Computed values

At the PET-OMAD-S (machine-learned potential) level, La4Pd2Sn5 (C2/m) (remark: without LO-TO splitting) shows a top zone-centre optical mode of 182 1/cm.

At the MACE-MPA-0 (machine-learned potential) level, Al4La2NOSi4 (P4/mmm) (remark: doubtful: it relaxed to a cell whose proportions differ from the given one's by over 8%; without LO-TO splitting) shows a top zone-centre optical mode of 1273 1/cm.

According to r2SCAN, Hg6S5Se (P31m) (remark: without LO-TO splitting) has a top zone-centre optical mode of 276 1/cm.

When InN (F-43m) is measured, the highest zone-centre phonon is 457 cm⁻¹ (film, Raman scattering). According to PET-OMat-S (machine-learned potential), zincblende InN (remark: without LO-TO splitting) has a top zone-centre optical mode of 434 1/cm.

According to r2SCAN, BaMg5Si3 (Cmcm) (remark: without LO-TO splitting) has a top zone-centre optical mode of 372 1/cm.

At the PET-OMat-S (machine-learned potential) level, Ca3S4Sr (P4/mmm) (-1.5% uniaxial strain along [110]) (remark: without LO-TO splitting) shows a top zone-centre optical mode of 277 1/cm.

According to r2SCAN+D3(BJ), C9H6FeO8 (P-1) (at 0.5 GPa) (remark: without LO-TO splitting) has a top zone-centre optical mode of 3196 1/cm.

At the r2SCAN level, AlCoNbRu (Pmmm) (remark: without LO-TO splitting) shows a top zone-centre optical mode of 356 1/cm.